Calculated properties

CaSc0.75V1.25O4 in P21/c, randomly mixed alloy by r²SCAN+U → average magnitude of the local V spin moment (atomic spheres) 1.50 μB
InGaSe2 in P-1 by SevenNet-0 (machine-learned potential) → Debye temperature (elastic) 131.8 K
Cs2Sr2PBi in P4mm, +3% biaxial strain in the (100) plane by DFT (PBEsol) (remark: without LO-TO splitting) → top zone-centre optical mode 185 cm^-1
Ni3PdZr2HfSb4 in Pm by r2SCAN meta-GGA → volume 19 A^3/atom
Sn3C in R-3m by PET-OMat-S (machine-learned potential) → volume 22 A^3/atom
Sr4BaO5 in C2/m by r2SCAN meta-GGA → B0 88 GPa
kesterite CZGS in I-4 by r2SCAN meta-GGA → high-frequency dielectric constant 8.22, phonon contribution to the static permittivity 2.19, real part of the refractive index 2.87, optical anisotropy Δn 0.009, R (below Eg) 0.233, electronic part of the polarisability (αel) 25.0 Å³ per formula unit [experiment: refractive index = 2.65 (at 886 nm, variable-angle spectroscopic ellipsometry); Cu2ZnGeS4 (phase not stated): electronic permittivity = 6.3 (Sellmeier extrapolation to infinite wavelength, spectroscopic ellipsometry)]
Ti4CaSrO10 in P1 by WC (remark: doubtful) → electron effective mass 1.25 m₀
body-centered cubic silver(I) phosphate, hole carriers by HSE06+SOC → thermopower S with 1e+18 carriers/cm³ at 600 K 742 μV/K, thermopower S with 1e+19 carriers/cm³ at 600 K 544 μV/K, thermopower S with 1e+20 carriers/cm³ at 600 K 348 μV/K, thermopower S with 1e+21 carriers/cm³ at 600 K 165 μV/K
SrCoPuO6 in P-31c by r²SCAN+U → ΔE_hull 102 meV/atom, calculated density 6.47 g/cm³
Ga3Ni2Y in P6/mmm by r2SCAN meta-GGA → B0 127 GPa
RhAs2 in P21/c, S on As's site, site 4e at 0.16 0.13 0.82, in the growth that favours it most by r²SCAN with HSE06 band edges (remark: further charges may be stable) → defect formation energy E^f for a mid-gap Fermi level 0.60 eV
Au2Si in Fm-3m by TM → volume 18 A^3/atom
Cs2ZrBr3Cl3 in P1 by DFT (PBEsol) → Hill shear modulus 5.06 GPa, isotropic Young's modulus in the Voigt–Reuss–Hill (VRH) scheme 13.23 GPa, maximum phonon frequency at Γ (simulation cell) 298.2 cm^-1, enthalpy of mixing ΔH_mix from the P-3m1 end members Cs2ZrCl6 and Cs2ZrBr6 3.820 meV/atom, VRH Poisson's ratio 0.307, longitudinal sound speed in the polycrystalline material 2.137 km s⁻¹
InZn2La8 in C2/m by r2SCAN meta-GGA → C_abs/V of a small sphere in water (400–700 nm) 16 μm²/μm³, C_abs/V of a small sphere in water (700–1350 nm) 3.7 μm²/μm³
CmHAt2 in P63/mmc by r²SCAN+rVV10 → dNN(Cm–H) 2.37 Å, dNN(Cm–At) 3.26 Å
NbTa2Ti3C6 in C2/m by r2SCAN meta-GGA → Ti 3d electron count per atom (filled states) 2.7, DOS-weighted average of E − EF over occupied Ti 3d states -3.74 eV, Ta 5d electron count per atom (filled states) 3.7, Nb 4d electron count per atom (filled states) 3.9, C 2p electron count per atom (filled states) 3.4, DOS-weighted average of E − EF over occupied C 2p states -4.12 eV
NbTiCu6Te8 in P-4m2 by r²SCAN+rVV10 → electronic DOS at the Fermi energy 0.63 per eV per atom
C9H7Br2NO2 in Cc by r²SCAN+rVV10 → average Bader charge of C 0.30 e, average Bader charge of H 0.16 e, average Bader charge of O -1.19 e, average Bader charge of N -1.33 e, average Bader charge of Br -0.05 e
Sc7Cl12 in R3 by r2SCAN meta-GGA → C11 62.0 GPa, C12 16.9 GPa, C13 17.0 GPa, C33 67.7 GPa, C44 24.0 GPa, C14 2.5 GPa
Ruddlesden–Popper Ti3La2Na2O10, conduction-band electrons by HSE06+SOC → thermopower S with 1e+18 carriers/cm³ at 600 K -525 μV/K, thermopower S with 1e+19 carriers/cm³ at 600 K -327 μV/K, thermopower S with 1e+20 carriers/cm³ at 600 K -132 μV/K
Co2Ca3O5 in C2/m by r²SCAN+U → magnetic moment per atom 0.0 μ_B/atom
Hf2VS2Se4 in Cm, +2% biaxial strain in the (001) plane, other dimensions held by PBEsol+DMFT → largest paramagnetic-state d-shell local moment at long times 1.259 μB, largest instantaneous d-shell magnetic moment 2.015 μB, quasiparticle mass renormalisation 2.257
TaAu in P4/mmm by r2SCAN meta-GGA → calculated density 18.12 g/cm³, decomposition energy (negative if stable) 103 meV/atom, crystal binding energy relative to isolated atoms 5.73 eV/atom, density of states at the Fermi level 0.59 per eV per atom